DFT results

Task: estimate the GGA-PBEsol result for Pb2AuCuS2F2 (space group P-4m2).
Answer: calculated smallest direct gap 1.232 eV

Q: What does r2SCAN0 give for MgSnN2 (space group Cm)?
A: The calculated smallest direct gap is 2.608 eV.
In the lab, MgSnN2 (alloy, Fm-3m) shows a band gap of 2.3 eV.

Task: estimate the GW (G₀W₀@r2SCAN) result for Ag3SbTe3 (space group R3c).
Answer: calculated smallest direct gap 1.445 eV

Q: What does WC give for RbGaGe (space group P63/mmc) (on the lattice of KGaGe) (remark: doubtful: the gap is so narrow that the bands may be crossed or inverted)?
A: The calculated smallest direct gap is 0.120 eV.

Task: estimate the DD-RSH-CAM result for Cs2NaGaH6 (space group Fm-3m) (on the lattice of Cs2NaInH6).
Answer: calculated smallest direct gap 3.388 eV

Task: estimate the HSE06 hybrid DFT result for chalcopyrite MgSiAs2 (+3% biaxial strain in the (001) plane, other dimensions held).
Answer: calculated smallest direct gap 1.800 eV, energy relative to the unstrained structure 18.77 meV atom⁻¹ and mean biaxial stress (tension positive) 4.019 GPa
Experiment gives unstrained MgSiAs2 (I-42d) a band gap of 1.83 eV.

Task: estimate the DD-r2SCANH+SOC result for HfSn2PtS8 (space group C2/m) (+3% biaxial strain in the (100) plane).
Answer: calculated smallest direct gap 1.983 eV

Task: estimate the GGA-PBEsol result for HfPt3S8 (space group P-3m1) (-1.5% biaxial strain in the (0001) plane).
Answer: calculated smallest direct gap 1.000 eV

Q: What does HSE06+D3(BJ) give for C10H4N2S2 (space group P-1) (at 2 GPa)?
A: The calculated smallest direct gap is 2.734 eV and the mh* (harmonic average over directions) is 1.407 m_0.

Task: estimate the GFN1-xTB (tight binding) result for tungstenite (WS2) (space group P6_3/mmc) (at 6 GPa).
Answer: calculated smallest direct gap 2.079 eV
Measurements on WS2 (P63/mmc) at ambient pressure find a smallest direct gap of 1.97 eV (spectroscopic ellipsometry).

Task: estimate the B3LYP result for ZnCdGa4O8 (space group C2/m).
Answer: calculated smallest direct gap 3.054 eV

Q: What does r2SCANh give for Sn3SiO8 (space group Cmmm)?
A: The calculated smallest direct gap is 2.983 eV.